## KScTe2 [R-3m]
HSE results
calculated lowest direct bandgap: 2.25 eV
calculated energy gap including spin-orbit interaction: 1.29 eV

## K2NiF5 [P4/mmm]
HSE results
calculated lowest direct bandgap: 3.55 eV
density: 2.88 g/cm3

## InTiTaN4 [Ima2]
HSE results
calculated lowest direct bandgap: 1.71 eV

## Hg2As3Br [C2/c]
HSE results
calculated lowest direct bandgap: 1.82 eV

## NaZnP [P213]
HSE results
calculated lowest direct bandgap: 2.31 eV

## PbSnS2 [R-3m]
HSE results
calculated lowest direct bandgap: 0.16 eV

## Al(N3)Cl2 [C2/m]
r2SCAN+rVV10 results
calculated lowest direct bandgap: 4.60 eV

## K2LiLaBi2 [P-4m2]
HSE results
calculated lowest direct bandgap: 1.42 eV

## tetragonal LaBiOS2
HSE results
calculated lowest direct bandgap: 1.24 eV
measured: band gap = 1.1 eV (layered BiS2-type, ceramic, 300 K, ultraviolet photoemission)

## scheelite-type CeGeO4
HSE results
calculated lowest direct bandgap: 3.33 eV

## Na5TlSe4 [I222]
HSE results
calculated lowest direct bandgap: 2.12 eV
density: 3.65 g/cm3
energy relative to competing phases: 3 meV atom⁻¹

## Na2TiO2S [C2/c]
HSE results
calculated lowest direct bandgap: 3.92 eV
density: 2.54 g/cm3
energy relative to competing phases: 15 meV atom⁻¹

## PbAlO(BO3) [Pnma]
r²SCAN results
calculated lowest direct bandgap: 3.53 eV

## K2MnVF6 [R-3]
HSE results
calculated lowest direct bandgap: 3.58 eV

## CsTl2TaSe4 [I-42m]
HSE results
calculated lowest direct bandgap: 3.07 eV

## NaAgSe [P4/nmm]
HSE results
calculated lowest direct bandgap: 0.97 eV

## alpha-NaFeO2-type KBiS2
HSEsol results
calculated lowest direct bandgap: 2.40 eV
density: 4.93 g/cm3
energy relative to competing phases: -68 meV atom⁻¹
measured: KBiS2 (alloy, Fm-3m): band gap = 1.23 eV (diffuse reflectance)

## NdCuSe2 [P21/c]
HSE results
remark: 4f levels left out
calculated lowest direct bandgap: 1.62 eV

## Bi2GaReO8 [Pm]
HSE results
calculated lowest direct bandgap: 3.86 eV

## PbHgF3 [I4/mmm]
HSE results
calculated lowest direct bandgap: 3.76 eV

## CsTl4I5 [P4/mmm]
HSE results
calculated lowest direct bandgap: 2.78 eV

## Li3ICl6 [P-1]
HSE results
calculated lowest direct bandgap: 3.36 eV

## Ra2ZrO4 [I4/mmm]
HSE results
calculated lowest direct bandgap: 4.75 eV
density: 8.13 g/cm3
energy relative to competing phases: -14 meV atom⁻¹

## K2Ba(O2)2 [Ibam]
HSE results
calculated lowest direct bandgap: 4.73 eV